monoclinic TiTl3Br6 (#14) was studied in r2SCAN+U+rVV10, where its T_C equals 1.7 K, its magnetic transition temperature from mean-field theory (MFT) equals 2.2 K, its Curie-Weiss temperature θ_CW equals 2.2 K, its magnon energy bandwidth equals 1.9 meV, its spin-wave stiffness coefficient equals 11 meV Å² and its micromagnetic exchange constant equals 0.01 pJ/m.

Cr3SeBr7 (P3m1) was studied in r2SCAN+U+rVV10, where its T_C equals 63 K, its magnetic transition temperature from mean-field theory (MFT) equals 240 K, its Curie-Weiss temperature θ_CW equals 240 K, its magnon energy bandwidth equals 67 meV, its spin-wave stiffness coefficient equals 36 meV Å² and its micromagnetic exchange constant equals 0.46 pJ/m.

Within r2SCAN+U, CaTaWO6 (P42nm) is found to have a T_C of 16 K, a magnetic transition temperature from mean-field theory (MFT) of 20 K, a Curie-Weiss temperature θ_CW of 20 K, a magnon energy bandwidth of 15 meV, a spin-wave stiffness coefficient of 56 meV Å² and a micromagnetic exchange constant of 0.20 pJ/m.

monoclinic V2Co2MgO8 (#6) was studied in r2SCAN+U, where its T_C equals 4.7 K, its magnetic transition temperature from mean-field theory (MFT) equals 11 K, its Curie-Weiss temperature θ_CW equals 11 K, its magnon energy bandwidth equals 4.3 meV, its spin-wave stiffness coefficient equals 3.5 meV Å² and its micromagnetic exchange constant equals 0.06 pJ/m.

Within r2SCAN+U, pyrochlore V2Y2O7 is found to have a T_C of 59 K, a magnetic transition temperature from mean-field theory (MFT) of 85 K, a Curie-Weiss temperature θ_CW of 85 K, a magnon energy bandwidth of 58 meV, a spin-wave stiffness coefficient of 105 meV Å² and a micromagnetic exchange constant of 0.68 pJ/m. In experiments on it, the Curie temperature is 68 K (on a bulk sample).

Within r2SCAN+U, tetragonal VNbO4 (#109) is found to have a T_C of 67 K, a magnetic transition temperature from mean-field theory (MFT) of 118 K, a Curie-Weiss temperature θ_CW of 118 K, a magnon energy bandwidth of 63 meV, a spin-wave stiffness coefficient of 25 meV Å² and a micromagnetic exchange constant of 0.30 pJ/m.

Within r2SCAN+U, monoclinic VLa2CaO6 (#14) is found to have a T_C of 4.6 K, a magnetic transition temperature from mean-field theory (MFT) of 6.4 K, a Curie-Weiss temperature θ_CW of 6.4 K, a magnon energy bandwidth of 6.3 meV, a spin-wave stiffness coefficient of 14 meV Å² and a micromagnetic exchange constant of 0.04 pJ/m.

Within r²SCAN, tetragonal Sn2Pt9Mo (#123) is found to have a T_C of 192 K and a magnon energy bandwidth of 155 meV.

tetragonal Ni2CaO4 (#141) was studied in r2SCAN+U, where its T_C equals 30 K, its magnetic transition temperature from mean-field theory (MFT) equals 43 K, its Curie-Weiss temperature θ_CW equals 43 K, its magnon energy bandwidth equals 43 meV, its spin-wave stiffness coefficient equals 47 meV Å² and its micromagnetic exchange constant equals 0.48 pJ/m.

Within r²SCAN, tetragonal Fe3Hf5 (#123) is found to have a T_C of 612 K, a magnetic transition temperature from mean-field theory (MFT) of 758 K, a Curie-Weiss temperature θ_CW of 751 K and a magnon energy bandwidth of 434 meV.

Within r2SCAN+U, double perovskite CrCa2SbO6 is found to have a T_C of 18 K, a magnetic transition temperature from mean-field theory (MFT) of 22 K, a Curie-Weiss temperature θ_CW of 22 K, a magnon energy bandwidth of 5.4 meV, a spin-wave stiffness coefficient of 19 meV Å² and a micromagnetic exchange constant of 0.19 pJ/m.

Ag2CoAlF7 (P-1) was studied in r2SCAN+U, where its T_C equals 7.9 K, its magnetic transition temperature from mean-field theory (MFT) equals 19 K, its Curie-Weiss temperature θ_CW equals -19 K and its magnon energy bandwidth equals 3.4 meV.

Ni2InSbO6 (R3) was studied in r2SCAN+U, where its T_C equals 57 K, its magnetic transition temperature from mean-field theory (MFT) equals 83 K, its Curie-Weiss temperature θ_CW equals -88 K and its magnon energy bandwidth equals 22 meV. When it is measured, the Curie-Weiss temperature is -184 K (from the magnetic susceptibility, on a powder).

cubic AlCoVTi (#216) was studied in r²SCAN, where its T_C equals 912 K, its magnetic transition temperature from mean-field theory (MFT) equals 1110 K, its Curie-Weiss temperature θ_CW equals 1100 K, its spin-wave stiffness coefficient equals 690 meV Å² and its micromagnetic exchange constant equals 15 pJ/m.

cubic Co6Sc12Sb (#204) was studied in r²SCAN, where its T_C equals 136 K, its magnetic transition temperature from mean-field theory (MFT) equals 203 K and its Curie-Weiss temperature θ_CW equals 203 K.

Within r²SCAN, tetragonal OsMnNa2O6 (#87) is found to have a T_C of 388 K, a magnetic transition temperature from mean-field theory (MFT) of 454 K, a Curie-Weiss temperature θ_CW of 454 K and a magnon energy bandwidth of 113 meV.

Within r²SCAN, La6BiO12 (R-3) is found to have a T_C of 80 K, a magnetic transition temperature from mean-field theory (MFT) of 115 K, a Curie-Weiss temperature θ_CW of 115 K and a magnon energy bandwidth of 728 meV.

Within r2SCAN+U, monoclinic VTiO4 (#6) is found to have a T_C of 30 K, a magnetic transition temperature from mean-field theory (MFT) of 42 K, a Curie-Weiss temperature θ_CW of 42 K, a magnon energy bandwidth of 37 meV, a spin-wave stiffness coefficient of 62 meV Å² and a micromagnetic exchange constant of 0.37 pJ/m.

orthorhombic NiCu2GeO4 (#42) was studied in r²SCAN, where its T_C equals 40 K, its magnetic transition temperature from mean-field theory (MFT) equals 54 K, its Curie-Weiss temperature θ_CW equals 54 K and its magnon energy bandwidth equals 28 meV.

tavorite-type LiVPO4F was studied in r2SCAN+U, where its T_C equals 3.7 K, its magnetic transition temperature from mean-field theory (MFT) equals 6.1 K, its Curie-Weiss temperature θ_CW equals 6.1 K, its magnon energy bandwidth equals 3.2 meV, its spin-wave stiffness coefficient equals 5.0 meV Å² and its micromagnetic exchange constant equals 0.05 pJ/m.

trigonal OsPtBaO6 (#149) was studied in r²SCAN, where its T_C equals 56 K, its magnetic transition temperature from mean-field theory (MFT) equals 74 K, its Curie-Weiss temperature θ_CW equals 74 K and its magnon energy bandwidth equals 30 meV.

Within r²SCAN, tetragonal Cr3V5 (#123) is found to have a T_C of 486 K, a magnetic transition temperature from mean-field theory (MFT) of 811 K, a Curie-Weiss temperature θ_CW of -685 K and a magnon energy bandwidth of 480 meV.

Within r²SCAN, tetragonal In4RhY5 (#123) is found to have a T_C of 110 K, a magnetic transition temperature from mean-field theory (MFT) of 174 K, a Curie-Weiss temperature θ_CW of 119 K and a magnon energy bandwidth of 666 meV.

Pd7Pt2 (P-31m) was studied in r²SCAN, where its T_C equals 357 K, its magnetic transition temperature from mean-field theory (MFT) equals 445 K, its Curie-Weiss temperature θ_CW equals 444 K and its magnon energy bandwidth equals 802 meV.